Calculated properties

intermetallic RhAu [#123]
functional: PBEsol+DMFT
γ: 13.332 mJ/(mol K²)

Ti$_{2}$TaGe (titanium tantalum germanide) [#123], (110) surface plane, 4.7 Å film
functional: PBEsol+DMFT
γ: 22.460 mJ/(mol K²)

intermetallic WRu$_{2}$Zn [#225]
functional: PBEsol+DMFT
γ: 1.416 mJ/(mol K²)

Ti$_{6}$In$_{2}$N (titanium indium nitride) [#225], (111) surface plane, 4.8 Å film
functional: PBEsol+DMFT
γ: 54.270 mJ/(mol K²)

AgRhPt2Al4 [P4mm]
functional: PBEsol+DMFT
γ: 5.752 mJ/(mol K²)

SrMoO$_{3}$ (strontium molybdenum oxide) [#74], +1.6% biaxial strain in the (001) plane, other dimensions held
functional: PBEsol+DMFT
γ: 7.650 mJ/(mol K²)
experiment: SrMoO3 (Imma): Sommerfeld coefficient = 7.9 mJ/(mol K²) (roughly, from the heat capacity, on single crystals)

intermetallic MoAl [#129]
functional: PBEsol+DMFT
γ: 2.398 mJ/(mol K²)

intermetallic MoIr$_{3}$Co$_{2}$ [#187], on the lattice of MoCu3Co2
functional: PBEsol+DMFT
γ: 39.246 mJ/(mol K²)